Measurements on CaS (Fm-3m) find a linear thermal expansion coefficient of 14.7 10⁻⁶/K (273 to 1123 K), a heat capacity of 47.4 J/(mol K) (300 K) and a standard entropy of 56 J/(mol K) (298 K). Calculations on oldhamite (calcium monosulfide) (CaS) with GGA-PBEsol yield a mean linear expansion coefficient α at 300 K of 13.41 10⁻⁶/K, a heat-capacity-weighted average of the mode Grüneisen parameters at 300 K of 1.457, a heat capacity at constant pressure (300 K) of 46.80 J/(mol K) and a S(298.15 K) of 55.88 J/(mol K).
Calculations on BaPt (P63/mmc) with PBEsol, harmonic, at constant volume yield a PBEsol harmonic phonon heat capacity CV at 298 K of 49.2 J/(mol K).